DFT results

| Crystal | Space group | Case | Method | Remark | Result | experimental value |
|---|---|---|---|---|---|---|
| K2ThI6 | P-31m | - | vdW-DF-cx | - | magnetic moment per atom 0.00 μ_B/atom | - |
| TiNbC2 | R-3m | - | PBEsol | - | cell volume per atom 10.5 A^3/atom | - |
| NbRuP | Pnma | - | r²SCAN | - | density of states at the Fermi energy 0.22 per eV per atom | - |
| ScMnAl | P4122 | - | r²SCAN | - | μ_0M_s 0.00 T; unsigned degree of spin polarisation at EF 0.0 % | - |
| TaVN2 | Imm2 | - | WC | doubtful | density of electronic states g(E) within roughly 0.2 eV on either side of the Fermi level 0.092 states/eV per atom | - |
| SnI3Cl3 | P-1 | - | r2SCAN+rVV10 | - | heat of formation -0.68 eV/atom | - |
| xenotime YPO4 | I4_1/amd | temperature: 300, grain: 20 | r²SCAN | - | phonon thermal conductivity κph in the direction where it is highest, from the Boltzmann equation with r2SCAN at 300 K 22.35 W/mK; Tr(κL)/3 of the isotopically pure material at 300 K (BTE, r2SCAN functional) 17.26 W/mK; relative weight of four-phonon processes in the scattering of heat-conducting phonons at 300 K (r2SCAN Boltzmann transport) 5 %; phonon mean free path at which the normalized cumulative κL reaches 0.5 (BTE with r2SCAN, T = 300 K) 46.4 nm | - |
| ordered Zr0.5Ti0.5S3 | Pm | 2D slab, number of layers: 2 | PBE+D3(BJ) | - | cleavage energy 0.44 J m⁻² | - |
| Zn6Bi | P-3 | - | r²SCAN | - | cell volume per atom 18.8 A^3/atom | - |
| Rh on 3-plane ZnS on Si(110) | - | - | PBE | - | electron barrier Φe 0.943 eV; log10 of the density of states at midgap 12.80 per eV and cm²; ideal work of separation 1.04 J m⁻² | - |
| ordered Ga0.25Al0.75N | P3m1 | - | PET-MAD-S 1.6 (machine-learned potential) | - | heat of formation -1.40 eV/atom | - |
| Bi2ScO4Br | P4/mmm | - | r²SCAN | - | density 7.64 g/cc; formation energy with respect to competing phases 32 meV per atom; atomization energy per atom 4.71 eV/atom | - |
| CoNi2Cu2 | R-3m | - | r²SCAN | - | density 9.25 g/cc; atomization energy per atom 4.34 eV/atom; density of states at the Fermi energy 0.762 per eV per atom | - |
| MnBe2 | P6_3/mmc | double counting: fixed, kelvin: 600 | PBEsol+DMFT at 600 K with a fixed double counting, paramagnetic | - | DMFT gap in the paramagnetic phase 0.0 eV; DMFT quasiparticle mass enhancement m*/mb 2.8; Sommerfeld coefficient γ per formula unit from DMFT 17.1 mJ/(mol K²); DMFT persistent local moment 1.4 Bohr magnetons; instantaneous local moment from dynamical mean-field theory 2.39 Bohr magnetons | - |
| La3Ge2Cl3 | C2/m | - | r2SCAN+rVV10 | - | heat of formation -1.91 eV/atom | - |
| ZrTi2N3 | I4/mmm | - | r²SCAN | - | ρ0λ along c 17.58 10⁻¹⁶ Ω m² | - |
| fluorite-type CoSi2 | Fm-3m | - | r²SCAN | - | magnetic moment per atom 0.00 μ_B/atom | - |
| Y2SnCl2 | P-3m1 | - | r2SCAN+rVV10 | - | magnetic moment per atom 0.00 μ_B/atom | - |
| TlCu2Se2 | I4/mmm | - | PBEsol with the coupling to phonons | - | Sommerfeld coefficient 6.43 mJ/(mol K²) | - |
| B2 YRh | Pm-3m | - | PBE | - | density of electronic states g(E) within roughly 0.2 eV on either side of the Fermi level 0.544 states/eV per atom; ⟨vF⟩ 4.858 10⁵ m/s | - |
| YNiGeSi (131) | Cmcm | - | RPBE | - | activation barrier Ea for dissociating gaseous H2 on the surface, calculated with the RPBE functional 0.19 eV; RPBE activation energy for H2* dissociation 0.36 eV; H2 dissociation TS energy (RPBE) 0.19 eV; adsorption energy of intact H2 (RPBE) -0.17 eV; RPBE energy of H2 fragments coadsorbed on neighboring sites -0.03 eV | - |
| Ca2Au2Bi | Cmmm | - | r²SCAN | - | heat of formation -0.86 eV/atom | - |
| HgAl2S4 | I-4 | - | r²SCAN | - | cell volume per atom 22.8 A^3/atom | volume 22.07 Å³/atom (diffraction) |
| LiTaOsSn | F-43m | - | r²SCAN | - | density 13.07 g/cc; atomization energy per atom 5.57 eV/atom | - |